* WOTe7Cl5 in Pcca: r²SCAN+rVV10 distance to the convex hull 8 meV per atom, atomization energy per atom 3.21 eV atom⁻¹, mass density 5.11 g/cm³, ΔE$_{f}$ with SOC -0.680 eV atom⁻¹
* CeLiNaF$_{6}$ in P-31c: r²SCAN distance to the convex hull 62 meV per atom, atomization energy per atom 4.88 eV atom⁻¹, mass density 3.78 g/cm³
* Rb3Rh2O4 in Cmcm: r²SCAN distance to the convex hull 0.0 meV per atom, atomization energy per atom 3.91 eV atom⁻¹, mass density 5.17 g/cm³
* C3H10HgI3N in P21/c: r²SCAN+rVV10 distance to the convex hull 64 meV per atom, atomization energy per atom 3.40 eV atom⁻¹, mass density 3.63 g/cm³, ΔE$_{f}$ with SOC -0.263 eV atom⁻¹
* AuMgBa$_{4}$ in P-1: r²SCAN distance to the convex hull 46 meV per atom, atomization energy per atom 2.48 eV atom⁻¹, mass density 4.58 g/cm³, ΔE$_{f}$ with SOC -0.269 eV atom⁻¹
* Tl2Ti4O9 in C2/m: r²SCAN distance to the convex hull 1 meV per atom, atomization energy per atom 6.07 eV atom⁻¹, mass density 5.88 g/cm³, ΔE$_{f}$ with SOC -2.811 eV atom⁻¹
* SnMgCa in P2$_{1}$/m: r²SCAN distance to the convex hull 0.0 meV per atom, atomization energy per atom 3.00 eV atom⁻¹, mass density 3.77 g/cm³, ΔE$_{f}$ with SOC -0.648 eV atom⁻¹
* Y3Ti3O8Se2 in P21/m: r²SCAN+U distance to the convex hull 0.0 meV per atom, mass density 5.02 g/cm³
* Al$_{3}$LiCs$_{2}$F$_{12}$ in R-3m: r²SCAN distance to the convex hull 0.0 meV per atom, atomization energy per atom 5.03 eV atom⁻¹, mass density 3.93 g/cm³
* MoSr$_{3}$O$_{6}$ in C2/m: r²SCAN distance to the convex hull 32 meV per atom, atomization energy per atom 5.65 eV atom⁻¹, mass density 5.10 g/cm³
* CuMnTe4O10 in P42/nbc: r²SCAN+U distance to the convex hull 0.0 meV per atom, mass density 5.32 g/cm³, ΔE$_{f}$ with SOC -1.252 eV atom⁻¹
* AlTlP$_{2}$S$_{7}$ in C2: r²SCAN distance to the convex hull 1 meV per atom, atomization energy per atom 3.58 eV atom⁻¹, mass density 3.28 g/cm³, ΔE$_{f}$ with SOC -0.554 eV atom⁻¹
* Sn$_{5}$O$_{6}$ in P2$_{1}$/c: r²SCAN+rVV10 distance to the convex hull 38 meV per atom, atomization energy per atom 4.69 eV atom⁻¹, mass density 6.05 g/cm³, ΔE$_{f}$ with SOC -1.550 eV atom⁻¹
* AuAt in C2/m: r²SCAN+rVV10 distance to the convex hull 103 meV per atom, mass density 9.36 g/cm³, ΔE$_{f}$ with SOC 0.181 eV atom⁻¹
* C$_{4}$H$_{4}$Br$_{2}$N$_{2}$ in P-1: r²SCAN+rVV10 distance to the convex hull 331 meV per atom, atomization energy per atom 4.37 eV atom⁻¹, mass density 2.54 g/cm³
* VNiF$_{6}$ in P-1: r²SCAN+U distance to the convex hull 0.0 meV per atom, mass density 3.87 g/cm³
* BaGaSb in P3m1: r²SCAN+rVV10 distance to the convex hull 60 meV per atom, atomization energy per atom 3.53 eV atom⁻¹, mass density 5.73 g/cm³, ΔE$_{f}$ with SOC -0.843 eV atom⁻¹
* HfAgNaCl$_{6}$ in P-31c: r²SCAN+rVV10 distance to the convex hull 11 meV per atom, atomization energy per atom 3.94 eV atom⁻¹, mass density 3.85 g/cm³, ΔE$_{f}$ with SOC -1.843 eV atom⁻¹
* ULi$_{2}$NaS$_{4}$ in I-4m2: r²SCAN distance to the convex hull 42 meV per atom, atomization energy per atom 4.24 eV atom⁻¹, mass density 4.19 g/cm³, ΔE$_{f}$ with SOC -1.563 eV atom⁻¹
* CsPHSe$_{3}$ in C2/m: r²SCAN+rVV10 distance to the convex hull 0.0 meV per atom, atomization energy per atom 3.03 eV atom⁻¹, mass density 4.09 g/cm³
* KScSn2Br8 in P2/m: r²SCAN+rVV10 distance to the convex hull 71 meV per atom, atomization energy per atom 3.34 eV atom⁻¹, mass density 3.97 g/cm³, ΔE$_{f}$ with SOC -1.334 eV atom⁻¹
* Ti2V(PO4)3 in R-3c: r²SCAN+U distance to the convex hull 15 meV per atom, mass density 3.23 g/cm³
* Ni$_{4}$TiHf$_{2}$Sb$_{4}$ in I-42m: r²SCAN distance to the convex hull 9 meV per atom, atomization energy per atom 4.85 eV atom⁻¹, mass density 8.81 g/cm³, ΔE$_{f}$ with SOC -0.645 eV atom⁻¹
* C$_{2}$H$_{10}$Li$_{2}$N$_{2}$O$_{8}$S$_{2}$ in C2/c: r²SCAN+rVV10 distance to the convex hull 52 meV per atom, atomization energy per atom 4.17 eV atom⁻¹, mass density 2.03 g/cm³
* α-CsPbI3 in Pm-3m: r²SCAN+rVV10 distance to the convex hull 59 meV per atom, atomization energy per atom 2.79 eV atom⁻¹, mass density 4.86 g/cm³, ΔE$_{f}$ with SOC -1.082 eV atom⁻¹; vs experiment: CsPbI3 (Pnma): formation enthalpy -538.9 kJ/mol (solution calorimetry in DMSO)
* Cd$_{5}$SeS$_{4}$ in R3m: r²SCAN+rVV10 distance to the convex hull 7 meV per atom, atomization energy per atom 2.93 eV atom⁻¹, mass density 4.98 g/cm³
* SnN$_{7}$H$_{16}$Se$_{3}$ in P-1: r²SCAN+rVV10 distance to the convex hull 138 meV per atom, atomization energy per atom 3.26 eV atom⁻¹, mass density 2.71 g/cm³, ΔE$_{f}$ with SOC -0.205 eV atom⁻¹; vs experiment: SnN7H16Se3 (triclinic): density 2.618 g/cm³ (calculated from X-ray cell)
* GaInMgS$_{4}$ in I-4: r²SCAN distance to the convex hull 28 meV per atom, atomization energy per atom 3.72 eV atom⁻¹, mass density 3.39 g/cm³
* BaCoTe2O8 in C2/m: r²SCAN+U distance to the convex hull 159 meV per atom, mass density 4.91 g/cm³, ΔE$_{f}$ with SOC -1.484 eV atom⁻¹
* FeK$_{6}$F$_{12}$ in R-3: r²SCAN+U distance to the convex hull 45 meV per atom, mass density 2.47 g/cm³
* LiAlSi$_{2}$O$_{6}$·H$_{2}$O in P1: r²SCAN distance to the convex hull 2 meV per atom, atomization energy per atom 5.58 eV atom⁻¹, mass density 2.30 g/cm³; vs experiment: density 2.28 g/cm³ (bikitaite, calculated from X-ray cell)
* Cu(C2SO4F3)2·4H2O in P-1: r²SCAN+rVV10 distance to the convex hull 184 meV per atom, atomization energy per atom 4.23 eV atom⁻¹, mass density 2.36 g/cm³